DFT results

[r2SCAN, of the electrons alone] IO6RhSr [P312]: birefringence = 0.495, refractive index = 2.097
[PBEsol] BGaP2 [P-4m2], (001) in-plane biaxial strain of -1.5%, no out-of-plane cell relaxation: mean distance to the nearest neighbour = 2.080 Å, shortest distance from P to its first shell of neighbours = 2.016 Å, longest distance from P to its first shell of neighbours = 2.272 Å
[HSE06] Be2GeO4 [I-42d]: energy of formation = -2.31 eV/atom
[r2SCAN+U+rVV10] CsH2O3V [Cmcm]: density = 4.47 g/cm³, energy above competing phases = 81 meV/atom
[r2SCAN+rVV10] Na2SbTe4Tl [I-42m]: shear modulus = 7.6 GPa, Young's modulus = 20.3 GPa
[r²SCAN] double perovskite Ba2YSbO6 [Fm-3m]: electronic permittivity = 3.95
[r2SCAN+rVV10] HfTe6Cl6 [Pbcm]: volume = 30.3 Å³/atom; vs lab value: volume 30.30 Å³/atom (diffraction)
[PBEsol] SrPd2Si2 [P4/nmm]: volume = 18.1 Å³/atom
[r2SCAN+D4] BrHgI [Pmmn]: net moment = 0.00 μB/atom
[r2SCAN+rVV10] F3MnOSb [P-1]: volume = 14.9 Å³/atom
[PBEsol] CaIr5P2Sc [P4/mmm]: volume = 15.2 Å³/atom
[r²SCAN] Br5Te2Zr [C2/m]: mean screening shift of Te 3d5/2 = 0.83 eV
[PBEsol] KO3Ta [Pm-3m], (001) in-plane biaxial strain of -3.6%, no out-of-plane cell relaxation: mean electron mass = 0.36 m_e; vs lab value: unstrained KO3Ta (perovskite, Pm-3m): electron mass 0.8 m_e (density-of-states, Seebeck coefficient)
[PBEsol+D3(BJ)] B4Sb3P [P-43m]: theoretical band gap = 0.77 eV
[PBEsol] CuInPt2 [I4/mmm]: phonon-limited resistivity at 300 K = 3.6 μΩ cm
[PBE] CuRh [P4/mmm]: bulk modulus = 184 GPa
[r²SCAN] AuBaGa3 [I4mm]: net moment = 0.00 μB/atom
[r²SCAN] B4Ir5Sr2 [Fmmm]: volume = 14.4 Å³/atom
[r²SCAN] F6K2NaPu [Fm-3m]: energy of formation = -3.37 eV/atom
[PBE] GeNiPd [P3m1], (11-20) facet, 8.1 Å thick layer: work function = 4.78 eV
[GLLB-SC] ordered Hg0.5Mg0.5S [P3m1]: mean electron mass = 0.17 m_e
[GW (G0W0@r2SCAN)] O2RbSc [P6_3/mmc]: theoretical band gap = 5.98 eV
[PBE] hexagonal CW: resistivity times mean free path, ρλ (along c) = 27.97 10⁻¹⁶ Ω m²
[PBE] Cs3Rh8Te8 [C2/m]: net moment = 0.00 μB/atom